Crystal & Symmetry & Case & Functional & Result & experimental value \\
\hline
Ag8Zn2Al & C2/m & - & r2SCAN meta-GGA & elastic constant C$_{44}$ 49.4 GPa; elastic constant C$_{55}$ 16.1 GPa; elastic constant C$_{66}$ 50.3 GPa; elastic constant C$_{15}$ -15.2 GPa; elastic constant C$_{25}$ 1.4 GPa; elastic constant C$_{35}$ 11.1 GPa & - \\
zircon-type LuO$_{4}$V & - & - & r2SCANh & theoretical VBM–CBM gap 4.2 eV & band gap = 3.79 eV (normal-incidence reflectance maximum) \\
F$_{7}$SbSr & P$\bar{1}$ & - & r2SCAN meta-GGA & E_above_hull 0.0 meV/atom; cohesive energy 4.29 eV per atom; density 4.24 g/cm³; formation energy E$_{f}$ calculated with spin–orbit coupling (SOC) -3.115 eV per atom & - \\
K2Hg3Sn2S8 & Aea2 & - & r2SCAN+rVV10 & E_above_hull 1 meV/atom; cohesive energy 3.03 eV per atom; density 4.80 g/cm³; formation energy E$_{f}$ calculated with spin–orbit coupling (SOC) -0.656 eV per atom & density = 4.816 g/cm³ (α, orthorhombic, X-ray density) \\
CoGa$_{3}$Pd & P3m1 & - & r2SCAN meta-GGA & net magnetic moment μ 0.0 μB/atom & - \\
C$_{21}$H$_{16}$OS & P$\bar{1}$ & - & r2SCAN+rVV10 shifted to the HSE06 gap & direct absorption onset at α = 1 μm⁻¹ 3.51 eV; theoretical onset–gap separation (E$_{onset}$ − E$_{gap}$) 0.03 eV; direct absorption onset at α = 10 μm⁻¹ 3.58 eV; α$_{dir}$(589 nm) 0.00 per μm; ideal PCE at 0.5 μm absorber thickness (direct transitions only) 1.2 % & - \\
Cd$_{5}$GaMn$_{2}$ & Pbam & - & MS0 & net magnetic moment μ 1.0 μB/atom & - \\
CMo$_{2}$N$_{3}$Nb$_{2}$ & P3m1 & - & DFT (PBEsol) & lowest ω$_{opt}$(Γ) (< 0 if imaginary) 139.6 cm-1; phonon-limited in-plane resistivity ρ$_{ab}$ at 300 K 12.05 micro-ohm cm; c-axis resistivity due to electron-phonon scattering at 300 K 60.86 micro-ohm cm; electron-phonon coupling strength λ 0.346; electronic mean free path at T = 300 K 9.027 nm & - \\
La$_{2}$Se$_{4}$Sr & I$\bar{4}$2d & - & r2SCAN+rVV10 & rms vibrational amplitude of strontium along a single axis at T = 298 K 0.096 Å; rms vibrational amplitude of lanthanum along a single axis at T = 298 K 0.088 Å; rms vibrational amplitude of selenium along a single axis at T = 298 K 0.092 Å & - \\
As$_{2}$TeY$_{3}$ & P$\bar{3}$m1 & - & r2SCAN+rVV10 & elastic constant C$_{11}$ 144 GPa; elastic constant C$_{12}$ 38.1 GPa; elastic constant C$_{13}$ 51.6 GPa; elastic constant C$_{33}$ 127 GPa; elastic constant C$_{44}$ 65.3 GPa; elastic constant C$_{14}$ 20.4 GPa & - \\
wurtzite BeO & P63mc & +5.4% shear strain between [0001] and [1-100] & PBEsol+D3(BJ) & theoretical smallest valence-to-conduction band gap at the same k-point 7.316 eV & unstrained BeO (P63mc): band gap = 10.6 eV \\
C$_{2}$Nb$_{2}$Ti & C2/c & - & DFT (PBEsol) & formation energy from the elements -0.7 eV per atom & - \\
Hg$_{2}$S$_{3}$Zn & Cmc2$_{1}$ & - & DD-r2SCANH with spin-orbit coupling & theoretical VBM–CBM gap 1.4 eV & - \\
I$_{2}$Se$_{2}$TiV & Imm2 & - & r2SCAN+rVV10 & energy separation between the spin-up and spin-down valence band maxima 0.78 eV; E$_{CBM}$(opposite spin) − E$_{CBM}$ 0.34 eV & - \\
Cl$_{6}$W & P$\bar{3}$1m & - & rev-vdW-DF2 & volume 25 Å³ per atom & Cl6W (R-3): volume = 25.50 Å³/atom (diffraction) \\
Al$_{3}$CoGe$_{2}$Y$_{3}$ & P$\bar{6}$2m & - & r2SCAN meta-GGA & elastic constant C$_{11}$ 170 GPa; elastic constant C$_{12}$ 47.7 GPa; elastic constant C$_{13}$ 61.4 GPa; elastic constant C$_{33}$ 195 GPa; elastic constant C$_{44}$ 101 GPa & - \\